First-principles data

crystal, space group, case, theory, remark, result, measured
a-Al0.9Ti0.1O1.55 on GaN, -, -, r2SCAN with hybrid band edges, a learned potential made the glass, valence band step from Al0.9Ti0.1O1.55 to GaN 1.332 eV, -
SnTl2As2Se6, "P-3, #147", -, HSE06, -, calculated Eg 1.13 eV, "band gap 1.08 eV (powder, diffuse reflectance)"
MnPt3O6, Cmmm, -, r2SCAN+U, -, enthalpy of formation -1.04 eV per atom, -
LaCoH6, R-3m, -, r2SCANh, -, mean atomic volume 8.4 Å^3/atom, -
Zn2GaPN4, I-4, -, r2SCAN, -, electron band mass 0.31 m_0, -
Sc2AlF9, P-3m1, "-2.4% biaxial strain in the (0001) plane, other dimensions held", DD-r2SCANH, -, calculated Eg 13.62 eV, -
Ag2GeTe3, "Cc, #9", -, r2SCAN+rVV10, -, E_above_hull 13 meV atom⁻¹; crystal binding energy relative to isolated atoms 3.04 eV per atom; density 6.09 g/cm^3; formation energy with SOC -0.048 eV per atom, -
C10H2Cl4F3NO2, "P-1, #2", -, r2SCAN+SOC, -, energy separation of the spin-split valence bands 0.00 meV; k-linear spin-splitting coefficient of the valence band 0.00 eV Å; conduction band spin-splitting energy 0.00 meV; SOC-induced spin-splitting parameter α (conduction band) 0.00 eV Å, -
LaAg3S3 (lanthanum silver sulfide), "R-3, #148", -, r2SCAN, -, E_above_hull 37 meV atom⁻¹; crystal binding energy relative to isolated atoms 4.02 eV per atom; density 5.78 g/cm^3, -
MgKBO3, "P213, #198", holes in the valence band, r2SCAN+SOC, "The holes are so heavy that they may hop rather than move in bands, which the calculation assumes", thermopower at room temperature for a doping level of 1e+18 cm⁻³ 791 μV K⁻¹; thermopower at room temperature for a doping level of 1e+19 cm⁻³ 593 μV K⁻¹; thermopower at room temperature for a doping level of 1e+20 cm⁻³ 394 μV K⁻¹; thermopower at room temperature for a doping level of 1e+21 cm⁻³ 190 μV K⁻¹, -
La4PdAgAu2 intermetallic, "R-3m, #166", -, r2SCAN, -, unscreened plasma energy of the conduction electrons 4.56 eV; minimum Drude plasma frequency over polarization directions 4.35 eV; energy of the lowest-lying plasmon 10.89 eV; localized surface plasmon resonance quality factor −ε1/ε2 at 633 nm 0.11; opaque-surface solar absorptance α_sol 42 %; light transmittance τv of a 10 nm layer 33 %, -
URu3B2 (uranium ruthenium boride), "P6/mmm, #191", -, r2SCAN, has imaginary modes, most negative phonon frequency -55 1/cm; phonon cut-off frequency ν_max 748 1/cm, -
C15 Co2Nb, -, "Rh at the Nb position, 1/8 substitution", HSE12s, -, near-EF spin polarization 1.67 %; largest on-site spin moment 2.425 μB, -
HfNi2GeO6, "R3, #146", -, r2SCAN+U, -, shear modulus μ 104 GPa; E 270 GPa; Poisson's ratio σ 0.29; density 7.47 g/cm^3; inverse volume compressibility 215 GPa; elastic anisotropy index Aᵁ 0.09, -
C18H10Br2N2O2S, "C2/c, #15", -, r2SCAN+rVV10 shifted to the HSE06 gap, -, refractive index in the long-wavelength limit 1.95; optical dielectric constant 3.82; index of refraction n for 589 nm light 2.06; optical anisotropy Δn in the long-wavelength limit 0.463; birefringence at a wavelength of 589 nm 0.552; Abbe number Vd 11, -
BaInSb, Pnma, -, r2SCAN+rVV10, -, Fermi-level DOS projected onto Ba 5d orbitals (per eV per Ba atom) 0.048; Fermi-level DOS projected onto In 5s orbitals (per eV per In atom) 0.045; Fermi-level DOS projected onto In 5p orbitals (per eV per In atom) 0.067; Fermi-level DOS projected onto Sb 5s orbitals (per eV per Sb atom) 0.006; Fermi-level DOS projected onto Sb 5p orbitals (per eV per Sb atom) 0.059, -
Zn3BeTe4, I-42m, -, G0W0 with spin-orbit coupling, -, calculated Eg 2.82 eV, -
ScInPbCl6 (scandium indium lead chloride), "P312, #149", -, r2SCAN, without LO-TO splitting, highest optical phonon frequency at Γ 269 1/cm, -
ScCuGe, P-62m, electrons, HSE06+SOC, -, thermopower at 900 K for a doping level of 1e+18 cm⁻³ -15 μV K⁻¹; thermopower at 900 K for a doping level of 1e+19 cm⁻³ -16 μV K⁻¹; thermopower at 900 K for a doping level of 1e+20 cm⁻³ -17 μV K⁻¹; thermopower at 900 K for a doping level of 1e+21 cm⁻³ -19 μV K⁻¹, -
BiYO2Se, "P21/m, #11", -, r2SCAN, -, energy separation ΔE to the next valence band 0.13 eV, -
SrBaSi4O4N4, "P1, #1", -, r2SCAN, -, E_above_hull 2 meV atom⁻¹; crystal binding energy relative to isolated atoms 6.08 eV per atom; density 4.05 g/cm^3, -
CuYTeS, "Cm, #8", -, MS-PBEl, -, enthalpy of formation -1.12 eV per atom, -
Ba2Pd5Sn4, Fmmm, -, r2SCAN, -, Fermi-level density of states 0.59 per eV per atom, -
Bi2O2Se(103) covered by cubic ZnS(110), -, -, r2SCAN+rVV10 with HSE06 band edges, -, valence band step from Bi2O2Se to ZnS -0.56 eV, -
BaSi2As2, "P42mc, #105", at 300 kelvin, r2SCAN+rVV10, -, cubic anharmonic force as a percentage of the harmonic force at classical thermal displacements 18; percentage contribution of four-phonon processes to the scattering of heat-carrying phonons 6; 100 × κC/(κP + κC) 5, -
Ca3Mg2Cu2Sb4, P-3m1, -, r2SCAN+rVV10, -, Cu quadrupolar coupling magnitude 31.4 MHz; max. NQR freq. (Cu) 15.7 MHz, -
NH6InP2O6, "P63mc, #186", -, r2SCAN+rVV10 shifted to the HSE06 gap, -, n(E ⊥ c) at 589 nm 1.62; index of refraction for c-polarized light (589 nm) 1.60, -
SrCa3Co intermetallic, "P21/m, #11", -, r2SCAN, -, mean Sr Bader volume 45.6 Å^3; mean Ca Bader volume 32.6 Å^3; mean Co Bader volume 39.5 Å^3, -
BaIn2Sn3 intermetallic, "C2/m, #12", -, r2SCAN, -, (ρλ)_max (worst transport axis) 27.8 ×10⁻¹⁶ Ω m², -
Pt3Ga2As, Cmcm, -, r2SCAN, -, As quadrupolar coupling magnitude 26.8 MHz; max. NQR freq. (As) 14.4 MHz, -
Pd2PtSb4 (palladium platinum antimonide), "C2/m, #12", -, r2SCAN, "metallic, and in good metals electrons carry most of the heat", ratio of bulk to shear moduli (K/G) 2.71; longitudinal acoustic velocity 3.92 km/s; S-wave velocity VS 1.95 km/s; mean acoustic wave velocity 2.19 km/s; characteristic Debye temperature Θ 232 K; amorphous limit of the lattice thermal conductivity 0.55 W/(m K), -
Fr2RbGdCl6, Fm-3m, -, r2SCAN+rVV10, -, enthalpy of formation -2.48 eV per atom, -